crystal; space group; system; functional; result; expt.
tetragonal Hg1 Mg1 S2; P4̄m2; temperature: 300, mass of: Hg, mass: 65.4; Boltzmann equation in r2SCAN, with Hg's mass set to 65.4; "wave-like tunneling fraction of the lattice thermal conductivity at 300 K from the Boltzmann transport equation in r2SCAN with the mass of one element altered 5.00 %; 4-phonon to total scattering rate ratio τ_4ph⁻¹/τ_tot⁻¹ for heat-carrying modes with one element's mass rescaled (phonon BTE, r2SCAN, 300 K) 33.0 %; κ-weighted median phonon MFP at 300 K with mass substitution on one element (Boltzmann transport, r2SCAN meta-GGA) 11.4 nm; BTE-calculated LTC along the a axis at 300 K using r2SCAN with one element assigned a different mass 3.63 W/m-K; b-axis lattice thermal conductivity at 300 K (BTE, r2SCAN) with the atomic mass of one element changed 3.63 W/m-K; c-axis lattice thermal conductivity at 300 K from the Boltzmann transport equation in r2SCAN with the atomic mass of one element altered 2.31 W/m-K"; -
tetragonal B2 Fe4 Zr1; P4₂/mnm; -; r2SCAN meta-GGA; DOS at the Fermi level 0.52 per eV per atom; -
Mo3Te4; R-3; -1% uniaxial strain along [0001]; r2SCAN meta-GGA; volume per atom 26.4 Å3/atom; unstrained Mo3Te4 (R-3): volume 24.94 Å³/atom (293 K, diffraction)
monoclinic Al1 Ca1 N3 Si1; Cc; -; r2SCAN+D3; "unit cell dimension a 9.817 angstrom; b-axis length 5.629 angstrom; c-axis lattice parameter 5.023 angstrom; β 90.14 degrees"; -